Compound & Space group & Case & measured & Method & Result \\
\hline
TiWTaAl & F$\bar{4}$3m & - & - & AM05 & lowest optical phonon at the zone centre (negative if imaginary) 138.9 cm⁻¹ \\
PbBe3O4 & P-62c & - & - & MACE-MPA-0 (machine-learned potential) & lowest optical phonon at the zone centre (negative if imaginary) 33.41 cm⁻¹ \\
rhombohedral Sb & R$\bar{3}$m & (0001) biaxial strain, ε = -1% & - & PBE & lowest optical phonon at the zone centre (negative if imaginary) 111.5 cm⁻¹ \\
B2 RuAl & - & (001) in-plane biaxial strain of +2.4%, no out-of-plane cell relaxation & - & SevenNet-0 (machine-learned potential) & lowest optical phonon at the zone centre (negative if imaginary) 150.9 cm⁻¹ \\
PdNiGeSi & P21/m & - & - & PET-OMat-S (machine-learned potential) & lowest optical phonon at the zone centre (negative if imaginary) 101.3 cm⁻¹ \\
hcp Cd & P6$_3$/mmc & strained +4.5% in shear between [0001] and [11$\bar{2}$0] & - & r2SCAN & lowest optical phonon at the zone centre (negative if imaginary) 34.43 cm⁻¹ \\
IrAgCu$_2$ & P3m1 & - & - & PBEsol & lowest optical phonon at the zone centre (negative if imaginary) 54.63 cm⁻¹; resistivity from phonons at 300 K (in the basal plane) 8.931 μΩ cm; electron-phonon coupling constant λ 0.393; electrons' mean free path at 300 K 9.681 nm \\
zinc-blende CdTe & F-43m & +2% biaxial strain in the (001) plane & - & PET-MAD-S 1.6 (machine-learned potential) & lowest optical phonon at the zone centre (negative if imaginary) 129.0 cm⁻¹ \\
BaCu2S2 & I4/mmm & -3% biaxial strain in the (001) plane & unstrained BaCu2S2 (I4/mmm): thermal conductivity = 0.86 W/(m K) (polycrystal, 295 K, laser flash) & PBEsol & lowest optical phonon at the zone centre (negative if imaginary) 79.92 cm⁻¹; mean lattice thermal conductivity at 300 K 2.310 W/(m K); lattice thermal conductivity across the c axis at 300 K 2.487 W/(m K); lattice thermal conductivity along the c axis at 300 K 1.954 W/(m K); mean lattice thermal conductivity at 300 K with a single isotope of each element 2.324 W/(m K) \\
Al$_2$PAs & P$\bar{4}$m2 & at the lattice parameters of Ga$_2$PAs & - & GFN1-xTB (tight binding) & lowest optical phonon at the zone centre (negative if imaginary) 100.8 cm⁻¹ \\
delafossite CuGaO$_2$ & R$\bar{3}$m & (0001) biaxial strain, ε = -1% & - & PBEsol & lowest optical phonon at the zone centre (negative if imaginary) 126.8 cm⁻¹; mean lattice thermal conductivity at 300 K 30.72 W/(m K); lattice thermal conductivity across the c axis at 300 K 23.30 W/(m K); mean lattice thermal conductivity at 300 K with a single isotope of each element 31.31 W/(m K) \\
1T-SnSe$_2$ & - & (0001) in-plane biaxial strain of +2%, no out-of-plane cell relaxation & - & PBEsol+D3(BJ) & lowest optical phonon at the zone centre (negative if imaginary) 130.7 cm⁻¹ \\
WAlN$_2$ & P3m1 & - & - & PET-OMat-S (machine-learned potential) & lowest optical phonon at the zone centre (negative if imaginary) 171.3 cm⁻¹ \\
vacancy-ordered double perovskite Rb2PtCl6 & - & - & - & PBEsol & lowest optical phonon at the zone centre (negative if imaginary) 45.27 cm⁻¹ \\
high quartz (SiO$_2$) & - & - & - & PBEsol & lowest optical phonon at the zone centre (negative if imaginary) -65.15 cm⁻¹ \\
D022 TiAl3 & I4/mmm & at 6 GPa & - & PET-OMat-S (machine-learned potential) & lowest optical phonon at the zone centre (negative if imaginary) 220.1 cm⁻¹ \\